Task: estimate the r²SCAN result for BaPd4P2 (P42/mnm).
Answer: mean Ba Bader volume 22.5 Å3, mean Pd Bader volume 17.1 Å3 and mean P Bader volume 16.6 Å3

Q: What does r²SCAN+rVV10 give for trigonal ZrSe₂(0001) covered by tetragonal Sn(100)?
A: The smallest cross-interface atomic separation is 3.18 Å and the interfacial dipole energy is -1.10 eV.

Q: What does r²SCAN+rVV10 give for ZrTeSe (P3m1)?
A: The D(E_F) is 0.063 per eV per atom.

Q: What does r²SCAN give for the (01-12) surface of Gd5Fe2B6 (R-3m) (ending in Gd over GdB2 and, on the other side, ending in Fe over 2 B)?
A: The mean surface energy γ is 1.62 J m-2 and the average isotropic surface stress (positive = tensile) is 1.4 N/m.

Q: What does r²SCAN give for a (104)-oriented surface of CaMnFeGe₂ (calcium manganese iron germanide) (I-4m2)?
A: The surface energy is 1.08 J m-2.

Task: estimate the r²SCAN result for CuSi glass (atomic ratio Cu:Si = 61:39) (remark: a learned potential made the glass; some cells are partly ordered).
Answer: KG electrical resistivity at 300 K 143 uOhm cm

Task: estimate the r²SCAN result for Cs₃NaZn₂Sn₂ intermetallic (Pm).
Answer: mean Cs Bader volume 43.0 Å3, mean Na Bader volume 15.2 Å3, mean Zn Bader volume 30.3 Å3 and mean Sn Bader volume 59.4 Å3

Task: estimate the r²SCAN result for TaRuGe (Ima2).
Answer: average net Bader charge per Ta atom 1.30 e, average net Bader charge per Ru atom -0.69 e and average net Bader charge per Ge atom -0.60 e

Q: What does r²SCAN give for Ag₂TiTeO₆ (R3)?
A: The electron–LO-phonon coupling constant α_e is 1.46, the electron polaron binding energy E_p is 81 meV, the electron polaron mass is 0.63 m_0, the hole Fröhlich coupling constant is 3.42 and the polaronic binding energy of a hole is 204 meV.

Q: What does r²SCAN+rVV10 give for Sr₅PdP (strontium palladium phosphide) (P2₁/m)?
A: The elastic stiffness C44 is 13.8 GPa, the elastic stiffness C55 is 11.6 GPa, the elastic stiffness C66 is 8.0 GPa, the elastic stiffness C15 is 0.6 GPa, the elastic stiffness C25 is -1.3 GPa and the elastic stiffness C35 is -4.1 GPa.

Q: What does r²SCAN give for ZnMo2O5 (Immm)?
A: The crystal density is 7.20 g/cc, the decomposition energy (negative if stable) is 339 meV atom⁻¹, the cohesive energy (E_coh) is 5.05 eV/atom and the total DOS at the Fermi energy is 0.04 per eV per atom.

Q: What does HSE give for a (010)-oriented surface of Bi₃O₅ (bismuth oxide) (P-1) (top layer Bi, then Bi, O and 2 O, from the bulk band edges)?
A: The surface EA is 2.61 eV.

Q: What does r²SCAN give for S 2p core electrons in AgInS₂ (silver indium sulfide) (Pna2₁) (reference: 2H-TaS2, in space group 194)?
A: The electron binding energy with the valence band edge E_v taken as zero is 161.21 eV, the core-level shift is 0.40 eV, the initial-state BE shift is -0.06 eV and the final-state contribution to the CLS is 0.46 eV.

Task: estimate the r²SCAN result for YAuGa intermetallic (Pnma).
Answer: bare conduction-electron plasma energy E_p 4.10 eV, minimum principal-axis bare plasma energy ħω_p,min 3.79 eV, lowest plasmon energy 13.22 eV, localized surface plasmon resonance quality factor −ε_1/ε_2 at 633 nm 0.13, solar-weighted absorptance of an optically thick sample 46 % and visible light transmittance of a 10 nm film 32 %

Q: What does r²SCAN+U give for a (10-11)-oriented AgV(SO₄)₂ surface (R-3) (top layer half a plane of VO₂, then O, from the bulk band edges)?
A: The surface EA is 5.32 eV.

Task: estimate the r²SCAN result for MnPF (P-1).
Answer: elastic stiffness C11 104 GPa, elastic stiffness C12 53.3 GPa, elastic stiffness C13 46.9 GPa, elastic stiffness C22 88.6 GPa, elastic stiffness C23 43.7 GPa and elastic stiffness C33 72.8 GPa

Q: What does MN12-SX give for C₇H₅Br₂NO₂ (P-1) (+1.5% axial strain in the [001] direction)?
A: The computed bandgap energy is 3.70 eV.

Q: What does GGA-PBEsol give for WNbO₄ (tungsten niobium oxide) (I4₁md)?
A: The D(E) averaged from about 0.4 eV below to about 0.4 eV above E_F is 0.332 states/eV per atom.

Task: estimate the r²SCAN+U result for Ba₃Fe₂O₇ (barium iron oxide) (I4/mmm).
Answer: formation energy per atom -2.32 eV/atom

Q: What does r²SCAN give for Sc₄Mg intermetallic (I4/mmm) (remark: metallic, and in good metals electrons carry most of the heat)?
A: The bulk modulus divided by modulus of rigidity is 1.66, the longitudinal wave velocity is 5.90 km s⁻¹, the speed of sound (transverse waves) is 3.41 km s⁻¹, the mean sound speed is 3.78 km s⁻¹, the Debye temp. is 387 K and the minimum lattice thermal conductivity is 0.83 W/mK.

Task: estimate the r²SCAN result for CsBe2(BO3)F2 (R32).
Answer: average net Bader charge per Cs atom 0.93 e, average net Bader charge per Be atom 1.77 e, average net Bader charge per B atom 2.42 e, average net Bader charge per O atom -1.69 e and average net Bader charge per F atom -0.91 e

Task: estimate the r²SCAN result for ScHf2Pd3 (Imma).
Answer: D(E_F) with spin-orbit interaction 0.79 per eV per atom

Q: What does r²SCAN give for EuCo₂C₂ (europium cobalt carbide) (I4/mmm)?
A: The volume is 11.8 A^3/atom.

Q: What does r²SCAN give for NiPd intermetallic (Cmcm)?
A: The D(E_F) is 1.28 per eV per atom.

Q: What does r²SCAN give for K₄Ti₂(O₂)₂F₈·H₂O (C2/c)?
A: The potassium 3p occupation number per atom is 6.0, the centre of gravity of the occupied K 3p states with respect to the top of the valence band is -11.81 eV, the titanium 3d occupation number per atom is 1.8, the centre of gravity of the occupied Ti 3d states with respect to the top of the valence band is -4.24 eV, the oxygen 2p occupation number per atom is 4.5 and the centre of gravity of the occupied O 2p states with respect to the top of the valence band is -3.53 eV.

Q: What does r²SCAN give for Zn₂SeS (P-4m2)?
A: The RMS displacement per Cartesian direction of S atoms at 0 K is 4.9 pm, the RMS displacement per Cartesian direction of S atoms at 300 K is 9.0 pm, the RMS displacement per Cartesian direction of Zn atoms at 0 K is 4.7 pm, the RMS displacement per Cartesian direction of Zn atoms at 300 K is 10.5 pm, the RMS displacement per Cartesian direction of Se atoms at 0 K is 4.1 pm and the RMS displacement per Cartesian direction of Se atoms at 300 K is 9.0 pm.

Task: estimate the r²SCAN result for BaMg₉Ag₃ intermetallic (C2/m).
Answer: elastic stiffness C11 92.1 GPa, elastic stiffness C12 19.7 GPa, elastic stiffness C13 25.5 GPa, elastic stiffness C22 67.5 GPa, elastic stiffness C23 36.8 GPa and elastic stiffness C33 69.3 GPa

Q: What does r²SCAN give for La₆MgZn₂ intermetallic (Immm)?
A: The formation energy per atom is -0.13 eV/atom.

Q: What does r²SCAN with HSE06 band edges give for a Hf vacancy (VHf) in Na₂HfSi₂O₇ (P-1) (at the chemical potential limit most favorable to the defect)?
A: The charge-state +2 formation energy (E_F at the VB maximum) is 7.58 eV, the charge-state 0 formation energy (E_F at the VB maximum) is 8.24 eV, the charge-state -1 formation energy (E_F at the VB maximum) is 9.86 eV and the charge-state -3 formation energy (E_F at the VB maximum) is 13.19 eV.

Q: What does r²SCAN give for Cd₂SnSiAs₄ (I-42m)?
A: The crystal density is 5.344 g/cc, the mean NN distance is 2.478 Å, the lattice constant a is 5.829 Å, the unit-cell parameter c is 12.28 Å and the ⟨d⟩ from the Si site to its 4 NNs is 2.381 Å.

Q: What does r²SCAN give for SrPd4Sn12 (Im-3)?
A: The quadrupole asymmetry parameter for tin is 0.57.

When Ge4Se9 (Pca21) is measured, the volume is 28.94 Å³/atom (291 K, diffraction).
Q: What does HSE06+D3 give for Ge₄Se₉ (Pca2₁)?
A: The volume is 27.4 A^3/atom.